According to a learned potential, harmonic, on a structure that the potential relaxed and DFT didn't, Fe$_{11}$CuAl$_{22}$ (space group #123) has an upper edge divided by lower edge of the lowest-frequency gap in the phonon spectrum computed with a machine-learning force field (1 without a gap) of 1, a MLIP zero-point energy E$_{ZPE}$ of 52.2 meV atom⁻¹ and a vibrational entropy at 298 K by a learned potential of 714 J/(mol K).
According to r²SCAN, amorphous Fe67Zr20B13 (remark: a learned potential made the glass) has a vibrational entropy at 300 K of 3.50 k_B per atom and a zero-point energy of 41.1 meV atom⁻¹.
At the r²SCAN level, Ti$_{2}$CBi (space group #166) shows an energy above the convex hull of 81 meV atom⁻¹, a cohesive energy of the solid of 5.41 eV atom⁻¹, a total density of states (TDOS) at E$_{F}$ of 0.69 per eV per atom, a band value of the electronic specific heat coefficient of 6.48 mJ/(mol K²), a volumetric mass density of 8.16 g/cc and a SOC-corrected formation energy of -0.571 eV atom⁻¹.
At the PBEsol+DMFT level, CoPt$_{3}$ (space group #123) shows an electronic specific heat coefficient C$_{el}$/T of 57.56 mJ/(mol K²).
At the PBEsol+DMFT level, CsCl-type TaRu shows an electronic specific heat coefficient C$_{el}$/T of 9.612 mJ/(mol K²).
At the r²SCAN level, Y2TiIr3Si4 (space group P-4m2) shows an energy above the convex hull of 69 meV atom⁻¹, a cohesive energy of the solid of 6.32 eV atom⁻¹, a total density of states (TDOS) at E$_{F}$ of 0.64 per eV per atom, a band value of the electronic specific heat coefficient of 15.0 mJ/(mol K²), a volumetric mass density of 8.90 g/cc and a SOC-corrected formation energy of -1.023 eV atom⁻¹.
At the r2SCAN+U level, ZrMoO$_{4}$ (space group #12) shows a vibrational entropy at 50 K of 5.4 J/(mol K), a vibrational entropy at 100 K of 23.4 J/(mol K), a vibrational entropy at 200 K of 68.4 J/(mol K), a vibrational entropy at 298 K of 109.2 J/(mol K), a vibrational entropy at 600 K of 199.2 J/(mol K) and a vibrational entropy at 1000 K of 272.4 J/(mol K).
According to PBEsol+DMFT, BaIrRhO$_{6}$ (space group #162) has an electronic specific heat coefficient C$_{el}$/T of 24.012 mJ/(mol K²).
At the r²SCAN level, CaPdP (space group #26) shows an energy above the convex hull of 0.0 meV atom⁻¹, a cohesive energy of the solid of 4.32 eV atom⁻¹, a total density of states (TDOS) at E$_{F}$ of 0.04 per eV per atom, a band value of the electronic specific heat coefficient of 0.24 mJ/(mol K²) and a volumetric mass density of 4.96 g/cc.
At the r²SCAN level, Ni2Ga with Sn on 2 of 8 Ga sites shows a volume change on formation from the elements of -15.1 %, a formation energy (E$_{form}$) of -0.257 eV/atom and an E$_{hull}$ (compound itself excluded from the hull) of 0.052 eV/atom.
At the PBEsol+DMFT level, CrP (chromium(III) phosphide) (space group #63) shows an electronic specific heat coefficient C$_{el}$/T of 6.232 mJ/(mol K²).
Measurements on ZnSe (F-43m) find a volume of 22.76 Å³/atom (diffraction), a density of 5.266 g/cm³, a bulk modulus of 62.5 GPa and a heat capacity of 48.19 J/(mol K) (298 K, from fit to measured heat capacities, calorimetry). According to r²SCAN, ZnSe (zinc monoselenide) has a volume V at room temperature of 22.93 Å3/atom, a density at room temperature of 5.23 g/cc, a B$_{static}$ of 65 GPa, a K(T = 0 K) of 64 GPa, a K(T = 300 K) of 63 GPa and an isobaric heat capacity at room temperature of 47.6 J/(mol K).
According to r2SCAN+rVV10, YScC (space group #12) has an energy above the convex hull of 12 meV atom⁻¹, a cohesive energy of the solid of 5.92 eV atom⁻¹, a total density of states (TDOS) at E$_{F}$ of 0.46 per eV per atom, a band value of the electronic specific heat coefficient of 3.21 mJ/(mol K²) and a volumetric mass density of 3.99 g/cc.
According to r²SCAN, Sc$_{2}$MgIr (space group #123) has an energy above the convex hull of 51 meV atom⁻¹, a cohesive energy of the solid of 4.82 eV atom⁻¹, a total density of states (TDOS) at E$_{F}$ of 0.64 per eV per atom, a band value of the electronic specific heat coefficient of 6.08 mJ/(mol K²), a volumetric mass density of 6.39 g/cc and a SOC-corrected formation energy of -0.588 eV atom⁻¹.
According to r2SCAN+U, NaFe$_{2}$(HPO$_{4}$)(PO$_{4}$) (space group #2) has an isochoric molar heat capacity at 50 K of 50 J/(mol K), an isochoric molar heat capacity at 100 K of 109 J/(mol K), an isochoric molar heat capacity at 200 K of 182 J/(mol K), an isochoric molar heat capacity at 298 K of 227 J/(mol K), an isochoric molar heat capacity at 600 K of 295 J/(mol K) and an isochoric molar heat capacity at 1000 K of 323 J/(mol K).
At the PBEsol+DMFT level, InRuGa (space group Cmcm) shows an electronic specific heat coefficient C$_{el}$/T of 2.721 mJ/(mol K²).